Within MACE-MPA-0 (machine-learned potential), rhombohedral GaBP₂ (space group R3m) is found to have a lowest ω_opt(Γ) (< 0 if imaginary) of 118.3 cm⁻¹.

monoclinic Si₃C₂Ge (space group Pm) was studied in PET-OMat-S (machine-learned potential), where its lowest ω_opt(Γ) (< 0 if imaginary) equals 87.54 cm⁻¹.

cubic diamond (C) (under biaxial strain of +2% in the (001) plane) was studied in PBEsol, where its lowest ω_opt(Γ) (< 0 if imaginary) equals 1255 cm⁻¹, its lattice thermal conductivity (κ_xx + κ_yy + κ_zz)/3 at room temperature equals 1983 W/(m K), its basal-plane (⊥ c) lattice thermal conductivity at room temperature equals 1983 W/(m K), its κ_ph ∥ c at room temperature equals 1984 W/(m K) and its directionally averaged lattice thermal conductivity at room temperature without isotope scattering equals 2780 W/(m K). Measurements on unstrained C (diamond, Fd-3m) find a thermal conductivity of 19.5 W/(cm K) (300 K), a thermal conductivity of 2000 W/(m K) and a thermal conductivity of 19.5 W/(cm K) (polycrystal, 298 K, CVD, 0.5 mm thick, 30 um grains, steady-state heat flow).

Within PBEsol, trigonal InAl₅As₆ (space group P3m1) (+3.6% shear, axes [11̄00] and [112̄0]) is found to have a lowest ω_opt(Γ) (< 0 if imaginary) of 34.97 cm⁻¹.

Within PBEsol, MoSi2-type Ti₂Pd (space group I4/mmm) (under biaxial strain of -0.75% in the (001) plane) is found to have a lowest ω_opt(Γ) (< 0 if imaginary) of 158.2 cm⁻¹, a phonon contribution to the basal-plane electrical resistivity at room temperature of 14.32 μΩ-cm, a phonon-induced electrical resistivity in the c direction at room temperature of 17.81 μΩ-cm, a λ of 0.296 and a 300 K electron mean free path of 7.891 nm.

tetragonal WGeSi (space group I4mm) was studied in SevenNet-l3i5 (machine-learned potential), where its lowest ω_opt(Γ) (< 0 if imaginary) equals 157.1 cm⁻¹.

tetragonal NbTiN₂ (space group P4/nmm) was studied in PBEsol, where its lowest ω_opt(Γ) (< 0 if imaginary) equals 117.0 cm⁻¹.

tetragonal W₂Al₃ (space group I4/mmm) was studied in PBEsol, where its lowest ω_opt(Γ) (< 0 if imaginary) equals 113.2 cm⁻¹.

Within r2SCAN, tetragonal ZrV₂C₃ (space group I4/mmm) is found to have a lowest ω_opt(Γ) (< 0 if imaginary) of 201.8 cm⁻¹.

HfZrO₄ (space group Cmmm) (under biaxial strain of +1% in the (001) plane) was studied in PBE, where its lowest ω_opt(Γ) (< 0 if imaginary) equals 106.6 cm⁻¹, its ⟨ε_∞⟩ equals 4.853 and its n_∞ (orientational average) equals 2.203.

orthorhombic AgCuS (space group Cmcm) was studied in PBEsol, where its lowest ω_opt(Γ) (< 0 if imaginary) equals 33.02 cm⁻¹.

Within PBEsol, alpha-rhombohedral B (under biaxial strain of -1.6% in the (101̄0) plane) is found to have a lowest ω_opt(Γ) (< 0 if imaginary) of 487.8 cm⁻¹, a lattice thermal conductivity (κ_xx + κ_yy + κ_zz)/3 at room temperature of 122.3 W/(m K), a basal-plane (⊥ c) lattice thermal conductivity at room temperature of 96.17 W/(m K), a κ_ph ∥ c at room temperature of 174.6 W/(m K) and a directionally averaged lattice thermal conductivity at room temperature without isotope scattering of 143.5 W/(m K). In the lab, unstrained B (phase not stated) shows a thermal conductivity of 25.96 W/(m K) (298 K, crystalline boron) and a thermal conductivity of 27 W/(m K) (near room temperature). In the lab, unstrained B (β-rhombohedral, R-3m) shows a thermal conductivity of 0.276 W/(cm K), or 27.6 W/(m K) (polycrystal, 300 K, recommended value, high purity).

tetragonal HfZr₃N₄ (space group P4/mmm) was studied in PBEsol, where its lowest ω_opt(Γ) (< 0 if imaginary) equals 122.7 cm⁻¹, its phonon contribution to the basal-plane electrical resistivity at room temperature equals 11.55 μΩ-cm, its phonon-induced electrical resistivity in the c direction at room temperature equals 12.57 μΩ-cm, its λ equals 0.688 and its 300 K electron mean free path equals 5.973 nm.

breithauptite (NiSb) (space group P6₃/mmc) (under uniaxial strain of +3% in the [0001] direction, other dimensions fixed) was studied in PBEsol, where its lowest ω_opt(Γ) (< 0 if imaginary) equals 130.1 cm⁻¹, its phonon contribution to the basal-plane electrical resistivity at room temperature equals 8.611 μΩ-cm, its phonon-induced electrical resistivity in the c direction at room temperature equals 10.81 μΩ-cm, its λ equals 0.286 and its 300 K electron mean free path equals 11.16 nm.

Within PBEsol, 2H-SiC (space group P6₃mc) (uniaxially strained by -2.4% along [0001]) is found to have a lowest ω_opt(Γ) (< 0 if imaginary) of 251.9 cm⁻¹, a lattice thermal conductivity (κ_xx + κ_yy + κ_zz)/3 at room temperature of 563.3 W/(m K), a basal-plane (⊥ c) lattice thermal conductivity at room temperature of 586.8 W/(m K), a κ_ph ∥ c at room temperature of 516.2 W/(m K) and a directionally averaged lattice thermal conductivity at room temperature without isotope scattering of 641.7 W/(m K). As measured, SiC (6H, P63mc) has a thermal conductivity of 4.9 W/(cm K) (293 K, doping 1e17 cm-3). As measured, unstrained SiC (6H, P63mc) has a thermal conductivity of 273 W/(m K) (single crystal, along c, 300 K, semi-insulating). As measured, unstrained SiC (hexagonal α, P63mc) has a thermal conductivity of 490 W/(m K) (single crystal, in the basal plane, 298 K).

Within PBEsol, trigonal Ir₂RhAg (space group P3m1) is found to have a lowest ω_opt(Γ) (< 0 if imaginary) of 68.00 cm⁻¹, a phonon contribution to the basal-plane electrical resistivity at room temperature of 7.510 μΩ-cm, a phonon-induced electrical resistivity in the c direction at room temperature of 11.31 μΩ-cm, a λ of 0.333 and a 300 K electron mean free path of 7.838 nm.

NaCl (under biaxial strain of -0.75% in the (001) plane) was studied in r2SCAN, where its lowest ω_opt(Γ) (< 0 if imaginary) equals 175.5 cm⁻¹.

fluorite-type LaH₂ (under biaxial strain of +1% in the (001) plane) was studied in PBEsol, where its lowest ω_opt(Γ) (< 0 if imaginary) equals 828.4 cm⁻¹, its phonon contribution to the basal-plane electrical resistivity at room temperature equals 16.97 μΩ-cm, its phonon-induced electrical resistivity in the c direction at room temperature equals 15.83 μΩ-cm, its λ equals 0.198 and its 300 K electron mean free path equals 10.40 nm. In the lab, unstrained LaH2 (Fm-3m) shows a resistivity of 30 μΩ cm (295 K).

Within PBEsol, rutile-type PdF2 (space group P42/mnm) is found to have a lowest ω_opt(Γ) (< 0 if imaginary) of 24.54 cm⁻¹.

tetragonal Hf₂CN (space group P4/mmm) was studied in r2SCAN, where its lowest ω_opt(Γ) (< 0 if imaginary) equals 157.2 cm⁻¹.

Within PBEsol, rhombohedral GaAlN₂ (space group R3m) is found to have a lowest ω_opt(Γ) (< 0 if imaginary) of 175.4 cm⁻¹, a lattice thermal conductivity (κ_xx + κ_yy + κ_zz)/3 at room temperature of 143.2 W/(m K), a basal-plane (⊥ c) lattice thermal conductivity at room temperature of 160.9 W/(m K), a κ_ph ∥ c at room temperature of 107.9 W/(m K) and a directionally averaged lattice thermal conductivity at room temperature without isotope scattering of 155.1 W/(m K).

trigonal Al₃P₂As (space group P3m1) was studied in PET-OMat-S (machine-learned potential), where its lowest ω_opt(Γ) (< 0 if imaginary) equals 74.93 cm⁻¹, its lattice thermal conductivity (κ_xx + κ_yy + κ_zz)/3 at room temperature equals 47.28 W/(m K), its basal-plane (⊥ c) lattice thermal conductivity at room temperature equals 54.33 W/(m K), its κ_ph ∥ c at room temperature equals 33.19 W/(m K) and its directionally averaged lattice thermal conductivity at room temperature without isotope scattering equals 47.28 W/(m K).

cubic NbZn₂ (space group Fd3̄m) was studied in PBE, where its lowest ω_opt(Γ) (< 0 if imaginary) equals 98.84 cm⁻¹.

Within PBEsol, cubic HgAl₂S₄ (space group Fd3̄m) is found to have a lowest ω_opt(Γ) (< 0 if imaginary) of 66.98 cm⁻¹, a lattice thermal conductivity (κ_xx + κ_yy + κ_zz)/3 at room temperature of 4.041 W/(m K) and a directionally averaged lattice thermal conductivity at room temperature without isotope scattering of 4.057 W/(m K).

hcp Tl was studied in PBEsol, where its lowest ω_opt(Γ) (< 0 if imaginary) equals 32.83 cm⁻¹.

hexagonal TiNbAlC (space group P6̄m2) was studied in SevenNet-l3i5 (machine-learned potential), where its lowest ω_opt(Γ) (< 0 if imaginary) equals 65.62 cm⁻¹.

monoclinic GaAl₂AsSb₂ (space group Cm) was studied in PET-MAD-S 1.6 (machine-learned potential), where its lowest ω_opt(Γ) (< 0 if imaginary) equals 65.31 cm⁻¹, its lattice thermal conductivity (κ_xx + κ_yy + κ_zz)/3 at room temperature equals 26.36 W/(m K) and its directionally averaged lattice thermal conductivity at room temperature without isotope scattering equals 26.79 W/(m K).

Within PBEsol, tetragonal MgCd₂S₃ (space group I4̄m2) is found to have a lowest ω_opt(Γ) (< 0 if imaginary) of 50.95 cm⁻¹, a lattice thermal conductivity (κ_xx + κ_yy + κ_zz)/3 at room temperature of 9.143 W/(m K), a basal-plane (⊥ c) lattice thermal conductivity at room temperature of 10.11 W/(m K) and a directionally averaged lattice thermal conductivity at room temperature without isotope scattering of 9.399 W/(m K).

cubic Mo₃Ag (space group Pm3̄n) was studied in PBEsol, where its lowest ω_opt(Γ) (< 0 if imaginary) equals 104.5 cm⁻¹, its λ equals 0.606 and its 300 K electron mean free path equals 3.291 nm.

Within SevenNet-l3i5+D3(BJ) (machine-learned potential), In2AlN3 (space group Imm2) (-2.4% uniaxial strain along [001]) is found to have a lowest ω_opt(Γ) (< 0 if imaginary) of 110.0 cm⁻¹.

GeSi2C2Sn (space group P3m1) was studied in PET-OMat-S (machine-learned potential), where its lowest ω_opt(Γ) (< 0 if imaginary) equals 78.97 cm⁻¹.

Within PET-OMAD-S (machine-learned potential), tetragonal TiIr₃ (space group I4/mmm) is found to have a lowest ω_opt(Γ) (< 0 if imaginary) of 116.3 cm⁻¹.